DFT results

Crystal	Space group	Case	observed	Theory	Remark	Result
Ca₂AlCrO₅	Ima2	-	-	r²SCAN+U	-	distance to the convex hull 2 meV atom⁻¹; mass per unit volume 3.75 g cm⁻³
AgGa(IO₃)₄	P1̄	-	-	r²SCAN+rVV10	-	Ag 4d electron count per atom (filled states) 9.9; VBM-referenced center of mass of the occupied Ag 4d partial DOS -0.96 eV; Ga 4s electron count per atom (filled states) 0.5; VBM-referenced center of mass of the occupied Ga 4s partial DOS -7.34 eV; Ga 4p electron count per atom (filled states) 0.8; VBM-referenced center of mass of the occupied Ga 4p partial DOS -5.31 eV
SiO₂	R3̄	conduction electrons	-	HSE06 + SOC	-	S at carrier concentration 1e+18 cm⁻³ and T = 300 K -430 μV K⁻¹; S at carrier concentration 1e+19 cm⁻³ and T = 300 K -238 μV K⁻¹; S at carrier concentration 1e+20 cm⁻³ and T = 300 K -83 μV K⁻¹
Zr₂N₂S(0001) on top of MoSe₂(0001)	-	-	-	r²SCAN+rVV10	-	work of separation per unit area 0.381 J m⁻²; closest atomic contact across the interface 3.09 Å; dipole potential step across the interface 0.0591 eV
NbAl12	Im-3	-	-	r2SCAN meta-GGA	-	Im ε_inter at ħω = 3 eV 20; Im ε_inter at ħω = 5 eV 5.8
BaAgCuSi	R3m	-	-	DFT (PBEsol)	-	frequency of the lowest Γ-point optical mode (negative values denote imaginary frequencies) 68.87 cm^-1; phonon contribution to the basal-plane electrical resistivity at 300 K 19.42 μΩ·cm; c-axis resistivity due to electron-phonon scattering at 300 K 61.95 μΩ·cm; EPC constant λ 0.463; electron mean free path (EMFP) at 300 K 7.025 nm
Ti₈N₅	P4̄m2	-	-	PBEsol+DMFT at 600 K, paramagnetic	-	DMFT quasiparticle mass enhancement m*/m_b 1.21; γ per formula unit (DMFT) 19.3 mJ/(mol K²); DMFT local moment μ_loc (instantaneous) 1.57 μ_B; DMFT local moment m_loc on long timescales 0.18 μ_B; E_g (DMFT, paramagnetic) 0.0 eV
Nb₆VW₂	C2/m	-	-	r2SCAN meta-GGA	-	Nb 4d partial density of states at the Fermi level per eV per Nb atom 0.96; V 3d partial density of states at the Fermi level per eV per V atom 1.32; W 5d partial density of states at the Fermi level per eV per W atom 0.69
Zr₂RuSi₂	P4/mbm	-	-	PET-OMat-S (machine-learned potential)	-	formation enthalpy -0.92 eV atom⁻¹
ZnGa2SiN4	I-42m	on the lattice of ZnIn2SiN4	-	HSE06 hybrid DFT	-	calculated lowest direct band-gap energy E_dir 2.690 eV
Zr₂RuPtBi₂	I4̄2d	-	-	r2SCAN meta-GGA	-	average partial charge on zirconium by Bader partitioning 1.61 e; average partial charge on ruthenium by Bader partitioning -1.28 e; average partial charge on platinum by Bader partitioning -1.61 e; average partial charge on bismuth by Bader partitioning -0.17 e
C15b MgLaNi₄	-	-	-	DFT-LDA	-	cell volume per atom 14.0 Å3/atom
ordered Ta₁.₅Nb₀.₅Co	Fmm2	-	-	r2SCAN meta-GGA	-	worst-axis resistivity scaling figure of merit ρ_0 × λ 14.0 ×10⁻¹⁶ Ω m²
Sc₄HfAg₃	P4/mmm	-	-	r2SCAN meta-GGA	-	optical absorption per unit volume of a small spherical particle in water between 400 and 700 nm 25 μm²/μm³; optical absorption per unit volume of a small spherical particle in water between 700 and 1350 nm 7.3 μm²/μm³
LaMg(110) on top of cubic LaAlO₃(110)	-	-	-	r²SCAN+rVV10	this method failed a lab check: work of separation	work of separation per unit area 2.37 J m⁻²
BaCaLa₂Ru	P4/mmm	-	-	r2SCAN meta-GGA	-	bulk modulus B_0 33 GPa
SbBO3	C2/c	-	-	r²SCAN+rVV10	-	electron density-of-states effective mass 5.8 m_e; CB effective density of states at 300 K 3.5e+20 per cm³; E_CB2 − E_CB1 0.10 eV; m_h* 4.6 m_e; DOS effective mass m*_DOS (holes) 13 m_e; VB effective density of states at 300 K 1.2e+21 per cm³
HfZrPd₂Cu₂Ga₂	P4̄m2	-	-	r2SCAN meta-GGA	-	shortest Cu–Ga bond length 2.71 Å; shortest Hf–Cu bond length 2.71 Å; shortest Hf–Pd bond length 2.71 Å; shortest Pd–Ga bond length 2.71 Å; shortest Zr–Pd bond length 2.74 Å
LaTe on ZnO(0001)	-	-	-	r2SCAN meta-GGA	-	specific interface energy γ_i -2.15 J m⁻²
Na₃Ga(HPO₄)(PO₄)(OH)	C2/m	-	-	r2SCAN meta-GGA	-	calculated E_g 4.92 eV
BaLaAgTe₃	P2₁/m	-	-	r²SCAN+rVV10 shifted to the HSE06 gap	-	principal refractive index at 589 nm (34° from a) 3.03; n (λ = 589 nm, E at 48° to c) 3.10; refractive index n_b at 589 nm 3.13
FePt₄Zn₃	Pmma	-	-	r2SCAN meta-GGA	-	magnetic moment per atom 0.47 μ_B/atom
NaYO2	P63/mmc	-2% uniaxial strain along [11-20]	unstrained NaYO2 (C2/c): volume 13.62 Å³/atom (diffraction)	DFT (PBEsol)	-	cell volume per atom 13.7 Å3/atom
Ag₂HgSiTe₂Se₂	C2	-	-	HSE06 + SOC	-	Seebeck coefficient at zero doping and 600 K with 1/τ(E) ∝ DOS(E) -731 μV K⁻¹; Seebeck coefficient at zero doping and 900 K with 1/τ(E) ∝ DOS(E) -490 μV K⁻¹
Zr4ZnSnC2	P-6m2	-	-	DFT (PBEsol)	-	cell volume per atom 17.1 Å3/atom
BaSrCeO₄	Pmc2₁	-	-	r2SCAN meta-GGA	-	magnetic moment per atom 0.00 μ_B/atom
Na₅GeAs₃	P2₁/c	-	-	r2SCAN meta-GGA	-	formation enthalpy -0.52 eV atom⁻¹
PdCu₂Zn	P4/mmm	-	-	r2SCAN meta-GGA	-	formation enthalpy -0.27 eV atom⁻¹
TaNb₃Co₂Ni₂	Cm	2 + 2 superlattice	-	r²SCAN+rVV10	-	formation enthalpy -0.04 eV atom⁻¹
C30H26MnN4O4S2	P-1	-	-	r²SCAN+rVV10	-	electron effective mass 13.00 m_e
Cs₂KRh(CN)₆	P2₁/c	-	-	r2SCAN meta-GGA	-	11 component of the elastic stiffness tensor in Voigt notation 19.7 GPa; 12 component of the elastic stiffness tensor in Voigt notation 16.0 GPa; 13 component of the elastic stiffness tensor in Voigt notation 10.7 GPa; 22 component of the elastic stiffness tensor in Voigt notation 28.3 GPa; 23 component of the elastic stiffness tensor in Voigt notation 10.3 GPa; 33 component of the elastic stiffness tensor in Voigt notation 24.7 GPa
SrLa₃Ti₄O₁₂	Pmm2	neutral Sr-on-La antisite (site 3 of 3), 40-atom cell, from the pure elements	-	r²SCAN+SOC	-	E_f -0.07 eV